Computed values

zinc-blende ZnSe, (001)-plane biaxial strain: +1.5% / GGA-PBE / calculated band gap 1.1 eV; vs observed: unstrained ZnSe (cubic, F-43m): band gap 2.67 eV (300 K)
NiMnFe3VO8 [P-1] / r2SCAN+U / largest local moment 3.72 μ_B / spontaneous magnetization 0.16 T / energy by which FM order is favored over the best competing order -138 meV per magnetic atom
ordered W₀.₅Mo₀.₅Se₂ [C2/m], atomically thin sheet, thickness of 3 layers / PBE+D3(BJ) / cleavage energy 0.6 J/m^2
NaRu₂As₂ [I4/mmm] / r2SCAN+rVV10 / ρ 7.06 g cm⁻³ / formation energy with respect to competing phases 22 meV atom⁻¹ / energy of cohesion 4.53 eV per atom / density of states at the Fermi energy 0.47 per eV per atom
HfZrVSe6, sheet, +1% biaxial strain in its plane / PW91 / density of states within about 0.2 eV of the Fermi energy 0.643 states/eV per atom / spin polarisation in the vicinity of the Fermi level 35.87 % / highest spin moment of any atom 1.747 μ_B
orthorhombic perovskite strontium plumbate / HSE / calculated band gap 1.4 eV; vs observed: band gap 1.76 eV (optical)
SrHgO₂ [R3̄m] / HSE06@PBE / calculated band gap 4.0 eV
ordered In₀.₅Ga₀.₅S₀.₅Se₀.₅, atomically thin sheet, bilayer, parallel stacking, Se over Ga / CHGNet 0.3.0+D3(BJ) (machine-learned potential) / adhesion energy between the two layers 0.404 J/m^2
La2Mn2SiO7 [P-421m], double counting: following, kelvin: 600 / PBEsol+DMFT at 600 K, paramagnetic / DMFT band gap in the paramagnetic phase 2.8 eV / largest long-lived local moment along one axis in paramagnetic DMFT 4.7 μ_B / maximum instantaneous local moment along a single axis (DMFT) 4.74 μ_B
RbCaAs [P4/nmm] / r2SCAN+rVV10 / ρ 3.23 g cm⁻³ / formation energy with respect to competing phases -90 meV atom⁻¹ / energy of cohesion 3.08 eV per atom
Li₃Sn [Fm3̄m] / r2SCAN, from the optical spectrum / Drude plasma energy ħω_p 5.86 eV
cubic strontium chloride / GGA-PBEsol / hole conductivity effective mass (directional harmonic mean) 1.010 m_e / arithmetic mean of the Voigt and Reuss shear moduli 14.93 GPa / Hill-averaged Young's modulus 39.62 GPa / c11 72.84 GPa / c12 20.85 GPa / c44 10.11 GPa; vs observed: shear modulus 14.69 GPa (fluorite, 300 K, Hill average from single-crystal constants, resonance), C11 70.2 GPa (195 K, ultrasonic pulse echo), C12 16 GPa (fluorite, single crystal, 300 K, ultrasonic), C44 9.45 GPa (fluorite, single crystal, 300 K, ultrasonic)
WMoGe [I4̄m2] / SevenNet-l3i5 (machine-learned potential) / min. optical phonon freq. at Γ (imag. as negative) -88.59 cm^-1
Pd3Si [I4/mcm] / GGA-PBEsol / formation energy from the elements -0.6 eV per atom; vs observed: Pd3Si (Pnma): formation enthalpy -253 kJ/mol (298 K)
Nb₃S₇ [P6̄] / GGA-PBE / volume 21 Å^3/atom
CsLa₂CuSe₄ [Cmcm] / HSE / calculated direct gap E_g^dir 1.91 eV
RbTl₂Cr₃O₁₂ [C2/m] / r2SCAN+rVV10 / calculated band gap 2.2 eV
bismuth nickelate (BiNiO₃) [R3c] / r2SCAN+U / ρ 8.56 g cm⁻³ / formation energy with respect to competing phases 65 meV atom⁻¹
NaVMoO₆ [P3] / r²SCAN / volume 12 Å^3/atom
TiV2O4 [Fd-3m] / r2SCAN+U / ρ 4.59 g cm⁻³ / formation energy with respect to competing phases -3 meV atom⁻¹
HfMoO₄ [C2/m], treated as non-magnetic / r2SCAN+rVV10 / formation energy from the elements -2.9 eV per atom
C [Fd-3m] / GGA-PBEsol / volume 6 Å^3/atom; vs observed: volume 5.67 Å³/atom (293 K, diffraction)
KMnGa₂As [P4/nmm] / r²SCAN / formation energy from the elements -0.4 eV per atom
NiB2O4 [C2/c] / r2SCAN+U / incompressibility 211 GPa
Al₂Sn [Fm3̄m] / GGA-PBEsol / calculated band gap 0.0 eV
BaCuSi [P213] / r²SCAN / volume 24 Å^3/atom
Ge₂N₂O [Cmc2₁] / GGA-PBE / arithmetic mean of the Voigt and Reuss shear moduli 59.38 GPa / Hill-averaged Young's modulus 142.8 GPa / VRH Poisson's ratio 0.203 / polycrystalline P-wave velocity 6.015 km s⁻¹ / transverse acoustic velocity v_T in polycrystalline form 3.674 km s⁻¹ / θ_D^el 497.8 K
TlSeCN [Pbcm] / r2SCAN, of the electrons alone, at long wavelengths / birefringence Δn 0.273 / index of refraction 2.226
ThTi2N4 [P2/c] / r²SCAN / net magnetic moment μ 0.0 Bohr magnetons per atom
BeB₂CN₄ [I4̄] / r²SCAN / ρ 3.43 g cm⁻³ / formation energy with respect to competing phases 140 meV atom⁻¹ / energy of cohesion 6.22 eV per atom
Li₂UF₆ [P321] / PET-OMat, quasi-harmonic to first order (on a structure that the potential relaxed and DFT didn't) / MLIP-predicted CLTE at T = 300 K, averaged over the three axes 35.7 ppm/°C / MLIP-predicted coefficient of thermal expansion α_a at 300 K 48.6 ppm/°C / b-axis CTE at 300 K (ML potential) 48.6 ppm/°C / MLIP-predicted c-axis CTE at 300 K 9.8 ppm/°C
SmRu₂Si₂ [I4/mmm] / GGA-PBE / incompressibility 143 GPa